HSE06 gives C22H24S2 (space group P-1) a theoretical direct band gap of 3.36 eV and a theoretical electronic band gap Eg with SOC included of 3.36 eV.
HSE06 gives magnesiotaaffeite-2N'2S (Mg3BeAl8O16) a theoretical direct band gap of 7.35 eV and a theoretical electronic band gap Eg with SOC included of 7.34 eV.
r2SCAN gives LiPa3O8 (space group Pm-3m) a theoretical direct band gap of 3.02 eV.
r2SCAN predicts that Ba3Ga2SnO8 (space group P-3m1) has a theoretical direct band gap of 3.08 eV and a theoretical electronic band gap Eg with SOC included of 3.00 eV.
HSE06 predicts that BaErAgTe3 (space group Cmcm) (remark: 4f levels left out) has a theoretical direct band gap of 1.64 eV, a theoretical electronic band gap Eg with SOC included of 1.08 eV and a theoretical smallest direct gap including spin–orbit coupling (SOC) of 1.44 eV.
HSE06 gives K3Ca2SbO6 (space group C2/m) a theoretical direct band gap of 4.71 eV, a theoretical electronic band gap Eg with SOC included of 4.51 eV and a theoretical smallest direct gap including spin–orbit coupling (SOC) of 4.71 eV.
HSE06 gives BaZnAm2S5 (space group I4/mcm) a theoretical direct band gap of 1.26 eV.
HSE06 gives RaF4 (space group R-3m) a theoretical direct band gap of 3.00 eV, a theoretical electronic band gap Eg with SOC included of 2.92 eV and a theoretical smallest direct gap including spin–orbit coupling (SOC) of 2.93 eV.
HSE06 gives CaNbF6 (space group C2) a theoretical direct band gap of 2.38 eV.
In the lab, SmFeO3 (Pnma) shows an optical gap of 2.06 eV. revTPSS gives orthorhombic perovskite SmFeO3 (remark: 4f levels left out) a theoretical direct band gap of 0.86 eV.
In the lab, Rb2Gd4Cu4S9 (C2/m) shows an optical gap of 1.94 eV (at an unstated temperature, by diffuse reflectance). HSE06 gives Rb2Gd4Cu4S9 (space group C2/m) a theoretical direct band gap of 1.93 eV.
HSE06 predicts that LiIn3F6 (space group Fm-3m) has a theoretical direct band gap of 3.67 eV and a theoretical electronic band gap Eg with SOC included of 3.66 eV.